Computed values

crystal; space group; case; theory; result; experimental value
zincblende aluminum antimonide; -; at 8 GPa; PBEsol on HSE06 bands + spin-orbit coupling; "electron mobility at 300 K (mean over directions) 420.8 cm²/(V s); hole mobility at 300 K (mean over directions) 539.8 cm²/(V s)"; "AlSb (ZnS type, F-43m) at ambient pressure: electron mobility 200 cm²/(V s); AlSb (zincblende, F-43m) at ambient pressure: hole mobility 0.04 m²/(V s) (298 K)"
tetragonal LiHf2VN4; I-4m2, no. 119; -; PBEsol; "density 9.65 g/cm³; states at Fermi level 0.41 per eV per atom"; -
monoclinic ZrSnS4; P2/m, no. 10; free-standing 2D crystal, 2 layers; CHGNet 0.3.0+D3(BJ) (machine-learned potential); cleavage energy 0.42 J/m2; -
cotunnite-type ZrO2; Pnma; -; r2SCAN+rVV10; volume 10.0 Å³/atom; ZrO2 (P21/c): volume 11.74 Å³/atom (diffraction)
monoclinic Ti3Se2S4; C2/m, no. 12; -; HSE06; calculated band gap 0.46 eV; -
orthorhombic CuAl; Pmmn, no. 59; -; PBEsol; "electron-phonon coupling constant λ 0.227; electrons' mean free path at 300 K 20.39 nm"; -
tetragonal Mn3P; I-4, no. 82; -; r2SCAN; volume 13.0 Å³/atom; volume 12.13 Å³/atom (diffraction)
rhombohedral TbTa4C5; R-3m, no. 166; -; PBEsol, Reuss's bound at 300 K; Reuss bulk modulus at 300 K by PBEsol 281 GPa; -
orthorhombic NdZn2; Imma, no. 74; -; PBEsol, harmonic; "top of the phonon spectrum by PBEsol 191 cm⁻¹; most imaginary phonon (negative, or 0 if there is none) by PBEsol 0 cm⁻¹; lowest optical phonon at Γ (negative if imaginary) by PBEsol 66 cm⁻¹; mean frequency of Zn's vibrations by PBEsol 131 cm⁻¹; root-mean-square displacement of Zn along one axis at 298 K by PBEsol 0.103 Å; root-mean-square displacement of Zn along one axis at 0 K by PBEsol 0.0474 Å"; -
cubic aluminum arsenide; -; at 6 GPa; PBE+D3; mean electron effective mass 0.30 m_e; AlAs (zincblende, F-43m) at ambient pressure: electron mass 0.35 m_e (300 K)
hexagonal LiYbSb; P-62m, no. 189; -; r2SCAN; "shear modulus 33.3 GPa; Young's modulus 79 GPa"; -
tetragonal B2AsN; P-4m2, no. 115; -; PET-MAD-S 1.6 (machine-learned potential); energy of mixing from BN and BAs in the F-43m structure 797.0 meV/atom; -
trigonal TiMoGe; P3m1, no. 156; -; PET-OMat-S (machine-learned potential); lowest optical phonon at the zone centre (negative if imaginary) 130.9 cm⁻¹; -
triclinic Ti2O3(C2O4); P-1, no. 2; -; r2SCAN+rVV10; "density 3.20 g/cm³; energy above competing phases 99 meV/atom; cohesive energy 6.42 eV/atom"; -
cubic MgPd6SnB; F-43m, no. 216; -; a learned potential, quasi-harmonic to first order, on a structure that the potential relaxed and DFT didn't; "mean linear thermal expansion at 300 K by a learned potential 11.5 10⁻⁶/K; mean linear thermal expansion from 300 to 1000 K by a learned potential 12.1 10⁻⁶/K; mean Grüneisen parameter at 300 K by a learned potential 2.21; thermal pressure coefficient at 300 K by a learned potential 5.73 MPa/K; thermal expansion along a at 300 K by a learned potential 11.5 10⁻⁶/K; thermal expansion along b at 300 K by a learned potential 11.5 10⁻⁶/K"; -
Ti2CuGa; I4/mmm; -; PBEsol; "lowest optical phonon at the zone centre (negative if imaginary) 144.8 cm⁻¹; resistivity from phonons at 300 K (in the basal plane) 19.49 μΩ cm; resistivity from phonons at 300 K (along c) 32.69 μΩ cm; electron-phonon coupling constant λ 0.434; electrons' mean free path at 300 K 3.765 nm"; -